ZnCr2O4 (Fd-3m): calculated and measured properties

Bulk modulus
- calculated, HSE06: 200 GPa
- calculated, r2SCAN: 200 GPa
- calculated, MS2: 201 GPa
- calculated, PBE+U: 174 GPa
- calculated, HSE06+D3: 209 GPa
- calculated, PBE: 178 GPa
- calculated, r²SCAN+D3: 204 GPa
- calculated, B3LYP: 189 GPa
- calculated, r²SCAN0: 214 GPa
- calculated, PBEsol, Reuss's bound at 300 K, on the crystal relaxed again in that: 190 GPa
- calculated, PBE0: 202 GPa
- calculated, PBEsol: 196 GPa
- calculated, optB88-vdW: 185 GPa
- calculated, LDA: 214 GPa
- lab: 183.1 GPa (spinel)

Volume
- calculated, r²SCAN+D3: 10.19 Å³/atom
- calculated, HSE06: 10.28 Å³/atom
- calculated, PBE0: 10.28 Å³/atom
- calculated, r2SCAN: 10.27 Å³/atom
- calculated, LDA: 9.71 Å³/atom
- calculated, PBEsol: 10.08 Å³/atom
- calculated, B3LYP: 10.56 Å³/atom
- calculated, BLYP: 10.86 Å³/atom
- calculated, PBE: 10.51 Å³/atom
- calculated, rev-vdW-DF2: 10.32 Å³/atom
- calculated, vdW-DF3-opt2: 10.27 Å³/atom
- calculated, BEEF-vdW: 10.7 Å³/atom
- calculated, r²SCAN+D4: 10.21 Å³/atom
- calculated, r²SCANh: 10.23 Å³/atom
- lab: 10.32 Å³/atom (298 K, diffraction)

Heat capacity at 300 K
- calculated, PBEsol, quasi-harmonic to first order, at constant pressure, with the electrons' part, if any: 130.2 J/(K mol ZnCr2O4)
- calculated, r²SCAN, quasi-harmonic to first order, at constant pressure, with the electrons' part, if any: 128.1 J/(K mol ZnCr2O4)
- calculated, a learned potential, quasi-harmonic to first order, at constant pressure, on a structure that the potential relaxed and DFT didn't: 126.7 J/(K mol ZnCr2O4)
- calculated, r²SCAN+U, quasi-harmonic to first order, at constant pressure: 127.4 J/(K mol ZnCr2O4)
- lab: 128.6 J/(mol K) (heat capacity, powder, 298.15 K, DSC)
- lab: 143.36 J/(mol K) (heat capacity, 298 K)